Computed values

formula  symmetry  case  experiment  functional  result
SiO<sub>2</sub>(110) (I-42d)/InGaN<sub>2</sub>(010) [wurtzite (10-10)] heterojunction  -  -  -  r2SCAN+rVV10 with HSE06 band edges  valence offset (film less substrate) -2.97 eV; conduction offset (film less substrate) 3.27 eV
monoclinic Zn<sub>4</sub>Pd<sub>2</sub>LaCa<sub>3</sub>  C2, monoclinic  -  -  r2SCAN  bulk modulus 56 GPa
wolframite-type NiMoO4  P2/c  spins up-up-down  NiMoO4 (C2/m): ordered moment = 1.62 μB (for Ni, 1.5 K, neutron powder diffraction)  TASK  largest spin moment on one atom 1.624 μB
rhombohedral Zn<sub>3</sub>BeS<sub>4</sub>  R3m, rhombohedral  +0.8% axial strain in the [1-100] direction  -  PBEsol  lowest optical phonon at the zone centre (negative if imaginary) 58.93 cm⁻¹; mean electronic relative permittivity 5.892; long-wavelength refractive index (mean over directions) 2.427
trigonal WAl<sub>2</sub>Sr<sub>3</sub>O<sub>9</sub>  P-3m1, trigonal  -  -  r2SCAN  gap slope with pressure -7.4 meV/GPa; calculated gap slope with log volume 1.31 eV; calculated least direct gap slope with log volume 1.30 eV; hydrostatic bulk modulus 176 GPa
cubic SnFeMnTa  F-43m, cubic  -  -  r2SCAN  states at Fermi level with spin-orbit coupling 0.38 per eV per atom
monoclinic MnMg<sub>3</sub>Se<sub>4</sub>  P2/c, monoclinic  -  -  r2SCAN  field gradient Vzz (Mn) -0.075 ×10²¹ V/m²; field gradient's asymmetry (Mn) 0.03; quadrupole coupling size (Mn) 0.596 MHz; highest NQR line (Mn) 0.179 MHz
monoclinic Ag<sub>5</sub>Pd<sub>2</sub>Ca<sub>4</sub>  P2/m, monoclinic  -  -  r2SCAN  reflectance (450 nm) 50 %; reflectance (550 nm) 62 %; reflectance (633 nm) 63 %; reflectance (650 nm) 62 %
orthorhombic Cu<sub>2</sub>AgPS<sub>4</sub>  Pmn2<sub>1</sub>, orthorhombic  electrons as charge carriers  -  HSE06 + spin-orbit coupling  highest power factor over relaxation time (with a coefficient of at least 100 microvolt per K, 300 K) 13 ×10¹⁰ W/(m K² s)
cubic SnCo<sub>6</sub>La<sub>12</sub>  Im-3, cubic  -  -  r2SCAN  volume 27.9 Å³/atom
α-beryllium oxide  -  -  -  r2SCAN  largest Pockels coefficient 1.35 pm/V; largest n3r 6.98 pm/V; largest n3r over the permittivity along the field 0.93 pm/V
Rb2KTiOF5  No. 107  -  -  r2SCAN  nearest neighbours (Ti–O) 1.70 Å; nearest neighbours (Ti–F) 1.93 Å; nearest neighbours (K–F) 2.51 Å; nearest neighbours (Rb–F) 3.06 Å